- monoclinic CoHMoNaO₅ [Cc]: r2SCAN+U formation energy -1.74 eV per atom
- WC-type AsTa: DFT-r2SCAN (remark: doubtful) Drude plasma energy (in the basal plane) 1.642 eV
- hexagonal ordered Ge₀.₅Si₀.₅C [P6̄m2], point defect V_Ge[0], 36-atom cell: rVV10 (remark: doubtful: the moment doesn't fit the electron count, so bands are partly filled on this k-mesh) net spin moment of the cell 3.662 μB, largest spin moment on one atom 0.488 μB
- cubic Ba₂O₆TiZr [Fm3̄m]: vdW-DF calculated band gap 2.23 eV; vs experimental value: Ba2O6TiZr (alloy, Pm-3m): band gap = 3.3 eV (diffuse reflectance)
- trigonal O₆Rb₂SnTe [P3̄1c]: DFT-HSE06 calculated band gap 4.30 eV
- cubic CuY₂Zn [Fm3̄m]: LDA (VWN) (remark: doubtful) density of states within about 0.4 eV of the Fermi level 0.861 states/eV per atom
- Pb2TeI2 [P3m1]: vdW-DF3-opt2 magnetic moment 0.00 μB per atom
- trigonal N₂TaW [P3m1]: DFT-r2SCAN density of states within about 0.2 eV of the Fermi level 0.743 states/eV per atom, mean Fermi velocity 2.638 10⁵ m/s
- monoclinic HfS₂Te [P2₁/m]: PBE+D3(BJ) (remark: doubtful: the k-mesh, or the interpolation on it, may be too coarse) density of states within about 0.2 eV of the Fermi level 0.069 states/eV per atom
- Sc2In [P63/mmc]: DFT-r2SCAN magnetic moment 0.31 μB per atom
- trigonal AgAl₃Co [P3m1]: MACE-MPA-0 (machine-learned potential) lowest optical phonon at the zone centre (negative if imaginary) 135.4 cm⁻¹
- trigonal C₂SiTi [P3m1], -1% uniaxial strain along [1-100]: DFT-PBE volume 11.9 Å³ per atom
- cubic Ni₄TeZr [F4̄3m]: DFT-r2SCAN density 9.04 g/cm³, cohesive energy 4.62 eV/atom, states at Fermi level 0.75 per eV per atom
- B2 AlPd, wavelength: 633, thickness: 10: DFT-PBEsol least plasma energy over polarisations 8.12 eV, ratio of the second-greatest to the greatest of the three principal plasma energies 1, width of the clear window above the lowest plasmon 0.00 eV, reflectance at 633 nm 80 %, plasmonic quality −ε1/ε2 at 633 nm 3.08, lightness L* 65
- monoclinic AlF₃ [C2/c]: DFT-HSE06 calculated least direct gap 10.37 eV, density 3.13 g/cm³, energy above competing phases 78 meV/atom; vs experimental value: AlF3 (R-3c): band gap = 11.0 eV (approximate value), density = 3.07 g/cm³ (288 to 298 K)
- ScPt2Ga [Fm-3m]: DFT (LDA) density of states within about 0.2 eV of the Fermi level 0.448 states/eV per atom, mean Fermi velocity 7.015 10⁵ m/s
- orthorhombic HfNbPt₂ [Amm2]: DFT-r2SCAN formation energy -0.85 eV per atom
- KTcF6 [R-3]: DFT-r2SCAN density 3.57 g/cm³, energy above competing phases -48 meV/atom, cohesive energy 4.15 eV/atom
- tetragonal AuTcZn₂ [P4/mmm]: DFT-r2SCAN formation energy -0.02 eV per atom
- rock-salt YSe [Fm-3m]: DFT-PBE density of states within about 0.4 eV of the Fermi level 0.461 states/eV per atom
- trigonal Ga₃Ni₂ [P3̄m1]: DFT-PBE formation energy -0.41 eV per atom
- Ni3CdN [Pm-3m]: DFT-PBEsol volume 11.0 Å³ per atom; vs experimental value: volume = 11.40 Å³/atom (diffraction)
- CsCo(CO3)2 [R-3]: DFT-r2SCAN magnetic moment 0.00 μB per atom
- hexagonal Cu₂InSb [P6̄m2]: DFT-r2SCAN resistivity from phonons at 300 K (in the basal plane) 6.965 μΩ cm, resistivity from phonons at 300 K (along c) 10.95 μΩ cm, electron-phonon coupling constant λ 0.319, electrons' mean free path at 300 K 15.80 nm
- tetragonal B₄Os₄Y [P4₂/n]: DFT-PBE formation energy -0.38 eV per atom
- rhombohedral BaF₆Ge [R3̄m]: DD-r2SCANH with spin-orbit coupling calculated band gap 12.17 eV
- rhombohedral B₂Hg₃O₆ [R3̄c]: DD-r2SCANH with spin-orbit coupling excess of the least direct gap over the band gap by DD-r2SCANH 0.14 eV
- MnCl3 [R-3c]: DFT-HSE06 calculated band gap 0.32 eV
- rhombohedral As₃Ca₂Li₃Mg [R3m]: r2SCAN+rVV10 density 3.22 g/cm³, energy above competing phases 14 meV/atom, cohesive energy 3.36 eV/atom
- B2 AlRh [Pm3̄m]: DFT-PBE volume 13.5 Å³ per atom
- monoclinic FrLu₂Se₄Tl [P2/m]: HSEsol formation energy -1.66 eV per atom
- orthorhombic TcY₃ [Pnma]: a learned potential, quasi-harmonic to first order, on a structure that the potential relaxed and DFT didn't mean linear thermal expansion at 300 K by a learned potential 8.7 10⁻⁶/K, mean linear thermal expansion from 300 to 1000 K by a learned potential 8.9 10⁻⁶/K, mean Grüneisen parameter at 300 K by a learned potential 1.08, thermal pressure coefficient at 300 K by a learned potential 1.63 MPa/K, thermal expansion along a at 300 K by a learned potential 13.8 10⁻⁶/K, thermal expansion along b at 300 K by a learned potential 13.7 10⁻⁶/K